First-principles data

Ru2Tl2O7 (Fd-3m) was studied in DFT-r2SCAN, where its bulk modulus K equals 174 GPa.
Cs3LuI6 (C2) was studied in DFT-HSE06, where its calculated min. direct gap equals 4.87 eV and its calculated band gap with SOC equals 4.57 eV.
Within DFT-r2SCAN, Zn5Ir2Sr5 (C2/m) is found to have a D(EF) with spin-orbit interaction of 0.51 per eV per atom.
NiTi7O16 (P-4m2) was studied in DFT-r2SCAN, where its E_form equals -2.98 eV/atom.
TiPaNaO5 (C2/c) was studied in DFT-r2SCAN, where its average atomic basin volume of sodium from Bader analysis equals 9.9 Å^3, its average atomic basin volume of protactinium from Bader analysis equals 15.9 Å^3, its average atomic basin volume of titanium from Bader analysis equals 8.7 Å^3 and its average atomic basin volume of oxygen from Bader analysis equals 19.4 Å^3.
Within Boltzmann equation in r2SCAN, Tb4Ga2O9 (P21/c) (temperature: 300) is found to have a mean fractional phonon linewidth ⟨Γ/ω⟩ at room temperature from r²SCAN of 4.9 % and a wave-like tunneling fraction of the lattice thermal conductivity at room temperature calculated with r2SCAN of 43 %.
Within DFT-r2SCAN, Cs4BaI6 (R-3c) is found to have a modulus of rigidity (G) of 5 GPa and a tensile modulus of 13 GPa.
Cmcm ScGe2(010)/Cmcm InPO4(011) was studied in r2SCAN+rVV10 (remark: this method failed a lab check: work of separation), where its work of separation W_sep equals 2.43 J/m2.
GaIr2Ti (Fm-3m) was studied in PET-OMat-S (machine-learned potential), where its frequency of the lowest Γ-point optical mode (negative values denote imaginary frequencies) equals 83.73 cm^-1.
Within DFT-r2SCAN, PtPd3Sr2Si4 (P-4m2) is found to have an elastic constant C11 of 174 GPa, an elastic constant C12 of 53.3 GPa, an elastic constant C13 of 81.5 GPa, an elastic constant C33 of 143 GPa, an elastic constant C44 of 59.2 GPa and an elastic constant C66 of 23.2 GPa.
AuMgSrGe2 (I-4m2) was studied in DFT-r2SCAN, where its average atomic basin volume of strontium from Bader analysis equals 19.1 Å^3, its average atomic basin volume of magnesium from Bader analysis equals 6.6 Å^3, its average atomic basin volume of gold from Bader analysis equals 28.6 Å^3 and its average atomic basin volume of germanium from Bader analysis equals 27.1 Å^3.
Within r2SCAN+rVV10 with HSE06 band edges, Fm-3m LiI(100) on top of Pm-3m KMnF3(100) is found to have a valence-band edge of the film above that of the substrate of 0.933 eV and a conduction-band edge of the film above that of the substrate of 0.821 eV.
Within HSE06 + SOC, n-type carriers in Au2SrP4 (Fddd) is found to have a Seebeck coefficient at 600 K and a carrier concentration of 1e+18 cm⁻³ of -121 μV/K, a Seebeck coefficient at 600 K and a carrier concentration of 1e+19 cm⁻³ of -382 μV/K, a Seebeck coefficient at 600 K and a carrier concentration of 1e+20 cm⁻³ of -225 μV/K and a Seebeck coefficient at 600 K and a carrier concentration of 1e+21 cm⁻³ of -75 μV/K.
LiNpO6As (P-1) was studied in DFT-r2SCAN, where its net spin moment equals 0.11 μ_B/atom.
Heusler AlRu2Nb (+1.5% uniaxial strain along [111], other dimensions held) was studied in DFT-HSE06, where its frequency of the lowest Γ-point optical mode (negative values denote imaginary frequencies) equals 198.2 cm^-1.
Ta3MoCo2 (Fmm2) was studied in DFT-HSE06 (remark: without LO-TO splitting), where its highest Γ-point phonon frequency equals 356 cm^-1.
δ-WN (P-6m2) was studied in WC, where its near-Fermi-level density of states (DOS, window half-width ≈ 0.2 eV) equals 0.504 states/eV per atom and its mean Fermi speed equals 7.227 10⁵ m/s.
AuPt2W (P4/mmm) was studied in DFT-r2SCAN, where its (Vxx − Vyy)/Vzz at the W site equals 0.00.
Within DFT-HSE06, BaNi2As2O8 (R-3) is found to have a largest unsigned sphere-projected magnetic moment among nickel sites of 1.72 μ_B. In experiments on BaNi2As2O8 (R-3), the ordered moment is 2 μB (for Ni, 4.2 K, neutron diffraction).
Al2AuNi3Hf2 (P3m1) was studied in DFT-r2SCAN, where its bulk modulus K equals 167 GPa.
RhBiCl6 (C2) was studied in r2SCAN+rVV10, where its average volume per atom equals 26.4 Å^3/atom.
Within r2SCAN + SOC, p-type transport in GaScO3 (C2/c) is found to have a peak τ-scaled power factor σS²/τ at room temperature of 11 ×10¹⁰ W/(m K² s), a peak τ-scaled power factor σS²/τ at 600 K of 20 ×10¹⁰ W/(m K² s) and a peak τ-scaled power factor σS²/τ at 900 K of 22 ×10¹⁰ W/(m K² s).
V4CrRu (Cmmm) was studied in DFT-r2SCAN, where its transport spin polarization (negative if minority spins dominate) equals 0.00 %, its smallest unscreened plasma frequency for any polarisation direction equals 4.84 eV, its largest principal plasma frequency equals 5.82 eV, its product of bulk resistivity and electron mean free path equals 10.2 10⁻¹⁶ Ω m², its minimum ρλ over the transport axes equals 8.9 10⁻¹⁶ Ω m² and its ρ0λ along the worst transport axis equals 12.0 10⁻¹⁶ Ω m².
Within DFT-HSE06, BaCaMg2Sn2 (P-3m1) is found to have a calculated band gap of 0.00 eV.
NpCr2Si2 (I4/mmm) was studied in DFT-r2SCAN, where its E_hull equals 0.0 meV per atom, its atomization energy per atom equals 4.54 eV/atom, its mass per unit volume equals 7.77 g cm⁻³ and its ΔHf (incl. SOC) equals -0.412 eV/atom.
Within DFT-r2SCAN, LaCaSr (P4/nmm) is found to have an interstitial electron count per f.u. of 0.02.
Within DFT-r2SCAN, ThNd7B48 (P4/mmm) is found to have an E_form of -0.54 eV/atom.
NH4B6PO10(OH)4·H2O (P-1) was studied in r2SCAN+rVV10, where its first-neighbor distance r(H–O) equals 0.97 Å, its first-neighbor distance r(N–H) equals 1.03 Å, its first-neighbor distance r(B–O) equals 1.35 Å and its first-neighbor distance r(P–O) equals 1.52 Å.
Antisite La on the vanadium sublattice in V3LaO9 (P2_1/m) (site 2e at 0.74 0.25 0.35) was studied in r2SCAN with HSE06 band edges, where its unpaired electron count at charge 0 equals 0.00, its unpaired electron count at charge -1 equals 1 and its unpaired electron count at charge -2 equals 0.00.
Within r2SCAN+rVV10, AgRa2Br6 (P2_1/c) is found to have an Ag-projected spin moment magnitude from a calculation with spin-orbit coupling of 0.30 μ_B and a total spin moment (SOC included) of 0.99 μB per formula unit.
Within DFT-r2SCAN, ordered CuIn0.5Al0.5Se1.5S0.5 (P1) is found to have an electron effective mass me* (15° off the b-axis) of 0.13 m₀, a me* (18° from a*) of 0.14 m₀ and an electron effective mass at 17° from the normal to the ab plane of 0.16 m₀.
P4_2/mnm ZnF2(100)/Pnma CaSc2O4(001) was studied in r2SCAN+rVV10, where its work of separation W_sep equals 1.98 J/m2, its closest atomic contact across the interface equals 2.04 Å and its interfacial dipole shift equals 1.57 eV.